When Pd2AuSn intermetallic (space group P4/mmm) is calculated with HSE06 hybrid DFT, the enthalpy of formation is -0.5 eV atom⁻¹.
We ran optB88-vdW on NdPt2 intermetallic (space group Fd-3m) and found that its enthalpy of formation is -1.1 eV atom⁻¹. Measurements on it find a formation enthalpy of -293.8 kJ/mol (powder, direct synthesis calorimetry).
We ran HSE06 hybrid DFT on the cesium yttrium copper telluride CsY3Cu2Te6 (space group C2/m) and found that its enthalpy of formation is -1.3 eV atom⁻¹.
We ran r2SCAN meta-GGA on B2 LuMg (space group Pm-3m) and found that its enthalpy of formation is 0.0 eV atom⁻¹.
We ran RPA@r2SCAN on the sodium barium arsenide Na4BaAs2 (space group R-3m) and found that its enthalpy of formation is -0.8 eV atom⁻¹.
We ran r2SCAN+rVV10 on AcBi2 intermetallic (space group C2/m) and found that its enthalpy of formation is -0.9 eV atom⁻¹.
When TiTaSnSe6 (space group P3m1) is calculated with vdW-DF-cx, the enthalpy of formation is -0.7 eV atom⁻¹.
When Ca2AuZn3 intermetallic (space group Cm) is calculated with DFT (PBEsol), the enthalpy of formation is -0.4 eV atom⁻¹.
We ran r2SCAN+U on the sodium silver copper chloride Na3Ag3CuCl8 (space group C2/m) and found that its enthalpy of formation is -1.2 eV atom⁻¹.
We ran r2SCAN meta-GGA on ordered In4.5Ga0.5Bi (space group P4/mmm) and found that its enthalpy of formation is 0.0 eV atom⁻¹.
When FeCoPtAu5 (space group Pmm2) is calculated with WC (remark: doubtful: it includes the strain energy of another functional's geometry), the enthalpy of formation is 0.2 eV atom⁻¹.
We ran r2SCAN meta-GGA on LaPdAuSn2 intermetallic (space group I-4m2) and found that its enthalpy of formation is -0.7 eV atom⁻¹.
We ran r2SCAN+rVV10 on GaSbTe3 (space group P21/m) and found that its enthalpy of formation is -0.2 eV atom⁻¹.
We ran OFR2 on YPtSiGe (space group C2/m) (2 + 2 superlattice) (remark: doubtful: it includes the strain energy of another functional's geometry) and found that its enthalpy of formation is -0.9 eV atom⁻¹.
When ThCr2Si2-type SrCo2Si2 (space group I4/mmm) is calculated with rSCAN (remark: doubtful: it includes the strain energy of another functional's geometry), the enthalpy of formation is -0.5 eV atom⁻¹.
We ran r2SCAN+rVV10 on Ba3ZnSb2O9 (space group P63/mmc) and found that its enthalpy of formation is -2.4 eV atom⁻¹.
We ran r2SCAN meta-GGA on the lanthanum rhodium oxide LaRhO3 (space group Cmcm) and found that its enthalpy of formation is -2.3 eV atom⁻¹.
When the strontium palladium silicide SrPd2Si2 (space group P4/nmm) is calculated with DFT (PBEsol), the enthalpy of formation is -0.8 eV atom⁻¹.
When the scandium aluminum nitride Sc6AlN7 (space group I4/mmm) is calculated with r2SCAN meta-GGA, the enthalpy of formation is -2.0 eV atom⁻¹.
We ran LAK on HfPd3 (space group Pm-3m) and found that its enthalpy of formation is -0.7 eV atom⁻¹. Experiment gives HfPd3 (P63/mmc) a formation enthalpy of -354 kJ/mol (powder, direct synthesis calorimetry).
When the lanthanum zirconium nitride LaZr2N3 (space group I4/mmm) is calculated with r2SCAN meta-GGA, the enthalpy of formation is -1.6 eV atom⁻¹.
We ran DFT-LDA on SnPbSi2CGe3 (space group Cm) (remark: doubtful: it includes the strain energy of another functional's geometry) and found that its enthalpy of formation is 0.4 eV atom⁻¹.
We ran r2SCANh on TlPrTe4 (space group P4/nbm) and found that its enthalpy of formation is -0.9 eV atom⁻¹.
We ran r2SCAN meta-GGA on La2CdPtO6 (space group P21/c) and found that its enthalpy of formation is -2.4 eV atom⁻¹.
When NbTi2RuN4 (space group P3m1) is calculated with HSE06 hybrid DFT (remark: doubtful: it includes the strain energy of another functional's geometry), the enthalpy of formation is -1.0 eV atom⁻¹.
When La12In3Al (space group P4/mmm) is calculated with r2SCAN+SOC (remark: doubtful: it includes the strain energy of another functional's geometry), the enthalpy of formation is -0.3 eV atom⁻¹.
When the barium yttrium manganese oxide Ba5Y8Mn4O21 (space group I4/m) is calculated with r2SCAN+U, the enthalpy of formation is -3.3 eV atom⁻¹.
When the lead erbium copper selenide PbErCuSe3 (space group Pnma) is calculated with r2SCAN meta-GGA, the enthalpy of formation is -1.2 eV atom⁻¹.
When the thallium indium tin oxide Tl3InSn3O12 (space group P-1) is calculated with r2SCAN meta-GGA, the enthalpy of formation is -1.4 eV atom⁻¹.
We ran r2SCAN+rVV10 on HoTeI (space group Pmmn) and found that its enthalpy of formation is -1.6 eV atom⁻¹.
We ran r2SCAN meta-GGA on the magnesium indium aluminum oxide MgInAlO4 (space group P4122) and found that its enthalpy of formation is -2.7 eV atom⁻¹.
When the titanium niobium carbide Ti3NbC2 (space group R-3m) is calculated with r2SCAN meta-GGA, the enthalpy of formation is -0.7 eV atom⁻¹.